Calculated properties

Ba2LaRuO6 (space group R-3), uniaxial strain ε = +2% along [0001] | r²SCAN (remark: not the ground state) | highest spin moment of any atom: 1.822 μ_B | elastic strain energy: 1.858 meV/atom | longitudinal stress in uniaxial tension (+) or compression (−): 1.803 GPa; vs expt.: unstrained Ba2LaRuO6 (P-1): ordered moment = 1.96 μB (powder, for Ru, neutron diffraction)
Sr2CrTaO6 (space group P4/mbm), ferromagnetic | PBEsol | highest spin moment of any atom: 2.583 μ_B
RbGdS2 (space group P63/mmc) | HLE17 | highest spin moment of any atom: 6.588 μ_B
NpAl4 (space group Imma), (100) surface, 8.8 Å film | PBEsol+D3(BJ) (remark: not the ground state) | highest spin moment of any atom: 3.709 μ_B